DFT results

r²SCAN+U predicts that B₂MnO₆Sn (R3̄) has a Pugh ratio (K/G) of 2.10, a longitudinal sound velocity of 7.24 km/s, a shear sound velocity of 3.91 km/s, a mean acoustic wave velocity of 4.36 km/s, a Debye temp. of 600 K and a theoretical minimum κL of 1.8 W/(m·K). r2SCAN gives LaMnAlGe2 (I-4m2) a Fermi-level DOS projected onto La 5d orbitals (per eV per La atom) of 0.24, a Fermi-level DOS projected onto La 4f orbitals (per eV per La atom) of 0.059, a Fermi-level DOS projected onto Mn 3d orbitals (per eV per Mn atom) of 0.20, a Fermi-level DOS projected onto Al 3p orbitals (per eV per Al atom) of 0.039, a Fermi-level DOS projected onto Ge 4s orbitals (per eV per Ge atom) of 0.006 and a Fermi-level DOS projected onto Ge 4p orbitals (per eV per Ge atom) of 0.13. r2SCAN gives TbCuAs2 (P4/nmm) an ε2 at 3 eV excluding the intraband (Drude) term of 13 and an ε2 at 5 eV excluding the intraband (Drude) term of 7.8. DD-RSH-CAM predicts that a nitrogen dopant on an oxygen site (N_O) in double perovskite Ba₂O₆SbY has a (0/+1) defect level above the top of the valence band of 2.37 eV, a (0/+1) defect level below the bottom of the conduction band of 4.78 eV, a (-1/0) defect level above the top of the valence band of 3.34 eV and a (-1/0) defect level below the bottom of the conduction band of 3.81 eV. r²SCAN with HSE06 band edges gives TaNi₃/Si(111) (remark: this method failed its lab check) an n-type SBH of 0.48 eV and a p-type SBH of 0.64 eV. PBEsol gives Co₄Li₃Si₈ (Pm3̄m) a volume of 11.1 Å³ per atom. r²SCAN+rVV10 gives Br₅ClLa₄ (C2/m) a ρ × λ (worst axis) of 86.8 ×10⁻¹⁶ Ω m². r²SCAN+U+rVV10 predicts that güggenite (Cu₂MgO₃) has a volume of 9.8 Å³ per atom. Experiment gives Cu2MgO3 (Pmmn) a volume of 9.94 Å³/atom (diffraction). r2SCAN gives Co₇Ge₆Sc₄ (Im3̄m) an average volume of scandium atoms by Bader partitioning of 10.1 Å^3, an average volume of cobalt atoms by Bader partitioning of 13.5 Å^3 and an average volume of germanium atoms by Bader partitioning of 17.2 Å^3. r2SCAN gives Al₃AuGe₂Sr₃ (P6̄2m) an average QTAIM charge of Sr of 1.31 e, an average QTAIM charge of Au of -2.38 e, an average QTAIM charge of Al of 0.65 e and an average QTAIM charge of Ge of -1.75 e. r²SCAN+rVV10 predicts that W2Se3Te (R3m) has a volume of 21.9 Å³ per atom. PBEsol gives MnNi₅ (P6̄2m) a unit-cell parameter a of 4.284 Å, a c-axis lattice parameter of 4.025 Å, a ρ of 9.042 g/cm^3, an average nearest-neighbour interatomic distance of 2.454 Å, a shortest Ni–neighbor distance in the first coordination shell of 2.445 Å and a maximum distance from Ni to its first-shell neighbors of 2.532 Å.